Simulation summary

Valence-band holes in BiKP2S6 (P2_1, No. 4) was studied in r2SCAN+SOC, where its Seebeck coefficient at 900 K and a carrier concentration of 1e+18 cm⁻³ equals 760 μV K⁻¹, its Seebeck coefficient at 900 K and a carrier concentration of 1e+19 cm⁻³ equals 562 μV K⁻¹, its Seebeck coefficient at 900 K and a carrier concentration of 1e+20 cm⁻³ equals 364 μV K⁻¹ and its Seebeck coefficient at 900 K and a carrier concentration of 1e+21 cm⁻³ equals 176 μV K⁻¹.
Within TASK, ScInAl2N4 (Cm) is found to have an effective mass of electrons of 0.67 m0.
Within DFT-r2SCAN, HoPdGe (Pmmn) is found to have a Ho 5d partial density of states at the Fermi level per eV per Ho atom of 0.36, a Pd 4d partial density of states at the Fermi level per eV per Pd atom of 0.17, a Ge 4s partial density of states at the Fermi level per eV per Ge atom of 0.014 and a Ge 4p partial density of states at the Fermi level per eV per Ge atom of 0.30.
Within DFT-r2SCAN, GaSmSb2 (C222_1, No. 20) is found to have a ρa(300 K) of 28 μΩ·cm, a ρb(300 K) of 270 μΩ·cm and a ρc(300 K) of 29 μΩ·cm.
the AlGaN (Al fraction 0.3125)–InGaN (In fraction 0.125) heterointerface grown on Mg0.0625Zn0.9375O(0001) was studied in HSE06+SOC, where its CBO (In0.125Ga0.875N relative to Al0.3125Ga0.6875N) equals -0.621 eV, its calculated Eg(Al0.3125Ga0.6875N) equals 3.548 eV and its calculated Eg(In0.125Ga0.875N) equals 2.683 eV.
Within r2SCAN+U shifted to the HSE06 gap, FeCaGe2O6 (P2_1/c, No. 14) is found to have a refractive index for 589 nm light polarised parallel to the b-axis of 1.90, a principal refractive index at 589 nm (axis nearly normal to the ab plane) of 1.90 and a refractive index at 589 nm for light polarized at 8° to a of 1.93.
Cu2Ta4O11 (C2/c) was studied in DFT-PBEsol, where its density equals 8.21 g/cm³ and its energy above the lowest-energy combination of other phases equals 32 meV atom⁻¹.
In2Se2S (C2/m, No. 12) was studied in r2SCAN+rVV10, where its C11 equals 27.8 GPa, its C12 equals 9.9 GPa, its C13 equals 5.1 GPa, its C22 equals 83.8 GPa, its C23 equals 15.3 GPa and its C33 equals 77.9 GPa.
Within r2SCAN with HSE06 band edges, Si_{N} in BaN6 (P2_1/m, No. 11) (atomic position 2e: 0.35, 0.25, 0.89) is found to have an E(3+/2+) - E_VBM of 1.19 eV, an E_CBM - E(3+/2+) of 3.90 eV, an E(0/1−) - E_VBM of 2.40 eV and an E_CBM - E(0/1−) of 2.69 eV.
Within DFT-r2SCAN, TaP (P-6m2, No. 187) is found to have a density of 11.16 g/cm³, an energy above the lowest-energy combination of other phases of 5 meV atom⁻¹, a cohesive energy of 6.66 eV per atom and a N(EF) of 0.14 per eV per atom. Measurements on TaP (I41md) find a density of 11.143 g/cm³ (X-ray).
Within PET-OMAD-S (machine-learned potential), scheelite-type MoCaO4 (I4_1/a, No. 88) is found to have a compression modulus of 81 GPa. Experiment gives it a bulk modulus of 80.5 GPa (single crystal, 298 K, Reuss value from single-crystal elastic constants).
BaTe3O8 (C2/c) was studied in r2SCAN+SOC, where its valence-band spin splitting Δv equals 0.00 meV, its valence-band linear Rashba/Dresselhaus spin-splitting coefficient equals 0.00 eV Å, its SOC-induced conduction-band spin splitting equals 0.00 meV and its conduction-band spin-splitting constant α equals 0.00 eV Å.
Within r2SCAN+rVV10, GaHgSeCl (P3m1, No. 156) is found to have an occupied Se 4p band center relative to the valence band maximum of -3.66 eV, a Cl 3p orbital occupancy per atom of 5.4 and an occupied Cl 3p band center relative to the valence band maximum of -3.22 eV.
LaPO4 (Pnma, No. 62) was studied in r2SCAN shifted to the HSE06 gap, where its long-wavelength refractive index equals 1.68, its optical dielectric constant equals 2.83, its 589 nm refractive index equals 1.70, its long-wavelength birefringence equals 0.021, its double refraction for 589 nm light equals 0.021 and its V-number equals 65. Experiment gives LaPO4 (monazite, P21/c) a refractive index of 1.785 (at 589 nm, least principal value).
GaNb4C2 (R-3m, No. 166) was studied in DFT-r2SCAN, where its energy below which phonons contribute half of the electrical resistivity at 77 K equals 16 meV.
MoHfSe3Te (P3m1, No. 156) (lattice parameters set to TiMoSe3Te values) was studied in rVV10, where its lowest q = 0 optical phonon frequency ν_opt (minus sign if imaginary) equals 22.31 cm⁻¹.
Within r2SCAN+rVV10, the (11-20) surface of Zn2TeS (R3m) is found to have a VBM depth below vacuum of 5.38 eV.
Va_{B} in cubic BAs (Δμ at the growth limit of lowest defect ΔHf) was studied in r2SCAN with HSE06 band edges (remark: further charges may be stable), where its defect formation energy of the 0 charge state for EF at the valence band edge equals 2.56 eV, its defect formation energy of the -1 charge state for EF at the valence band edge equals 3.33 eV, its defect formation energy of the -2 charge state for EF at the valence band edge equals 4.57 eV and its defect formation energy of the -3 charge state for EF at the valence band edge equals 6.44 eV.
Within r2SCAN with HSE06 band edges, Mg on Ga's site in hexagonal InGaO3 (P63/mmc) is found to have a ZPL of the conduction-band-to-defect transition (initial charge state 0) of 2.02 eV, an E_rel (e⁻ capture at q = 0) of 0.93 eV, an avg. phonon energy (e⁻ capture at q = 0) of 56 meV, a lower bound on the Huang–Rhys factor S for electron capture in charge state 0 of 16.5, a classical barrier height Eb for radiationless electron capture at defect charge 0 of 0.32 eV and a photoluminescence peak energy for radiative recombination of a conduction-band electron with the defect in charge state 0 of 1.09 eV.
Sc2(CO3)3 (I213) was studied in DFT-r2SCAN, where its calculated min. direct gap equals 5.17 eV.
Within r2SCAN with hybrid band edges, a Ti0.7Zr0.3O2/4H-SiC stack (remark: a learned potential made the glass) is found to have a hole tunneling barrier of 1.95 eV.
defect chalcopyrite Ga2HgSe4 (I-4, No. 82) was studied in r2SCAN+rVV10, where its energy above the hull (EAH) equals 0.0 meV atom⁻¹, its cohesive energy equals 3.11 eV per atom, its density equals 6.10 g/cm³ and its E_form (SOC) equals -0.599 eV per atom. Experimentally, it has a density of 6.18 g/cm³ (defect chalcopyrite).
Within DFT-HSE06, Cu7Y4O16 (P-1, No. 2) is found to have a largest unsigned sphere-projected magnetic moment among copper sites of 0.70 Bohr magnetons.
Within BEEF-vdW, Cu2MgSiS2Se2(110) (Fmm2, No. 42) (13.8 Å thick) (remark: doubtful: it includes the strain energy of another functional's geometry) is found to have a surface energy per unit area of 0.64 J m-2.
Ta2Se3(10-1) [P2_1/m] on gold(110) [Fm-3m] was studied in r2SCAN+rVV10, where its work per unit area to separate the interface into two free surfaces equals 1.03 J m-2, its minimum interfacial distance equals 2.55 Å and its Φ(Ta2Se3) − Φ(Au) equals -0.487 eV.
Valence-band holes in IrScSr3O6 (R-3c, No. 167) was studied in r2SCAN+SOC (remark: The holes are so heavy that they may hop rather than move in bands, which the calculation assumes), where its Seebeck coefficient at 300 K and a carrier concentration of 1e+18 cm⁻³ equals 785 μV K⁻¹, its Seebeck coefficient at 300 K and a carrier concentration of 1e+19 cm⁻³ equals 587 μV K⁻¹, its Seebeck coefficient at 300 K and a carrier concentration of 1e+20 cm⁻³ equals 388 μV K⁻¹ and its Seebeck coefficient at 300 K and a carrier concentration of 1e+21 cm⁻³ equals 185 μV K⁻¹.
Within DFT (LDA), skippenite (Bi2Se2Te) (R-3m) is found to have a calculated min. direct gap of 0.591 eV. Measurements on Bi2Se2Te (alloy, R-3m) find a band gap of 0.25 eV (ARPES at 10-80 K).
ZrNa2Ge2O7 (P-1, No. 2) was studied in DFT-r2SCAN, where its Zr 4d orbital occupancy per atom equals 1.7, its occupied Zr 4d band center relative to the valence band maximum equals -2.85 eV, its Ge 4s orbital occupancy per atom equals 0.5, its occupied Ge 4s band center relative to the valence band maximum equals -6.69 eV, its Ge 4p orbital occupancy per atom equals 1.0 and its occupied Ge 4p band center relative to the valence band maximum equals -3.67 eV.
Within DFT-PBEsol, TiCo5 (P-62m) is found to have a formation energy per atom of -0.14 eV per atom.
La3Si5 (P-62c, No. 190) was studied in DFT-r2SCAN, where its reflectivity (450 nm) equals 51 %, its reflectivity (550 nm) equals 49 %, its reflectivity (633 nm) equals 52 % and its reflectivity (650 nm) equals 52 %.
Within DFT-r2SCAN, AuNaS (Ccce, No. 68) is found to have an average Na Bader charge of 0.86 e, an average Au Bader charge of -0.02 e and an average S Bader charge of -0.84 e.
Cu4SrSi2 (I4/mcm, No. 140) was studied in DFT-r2SCAN, where its calculated energy gap equals 0.00 eV.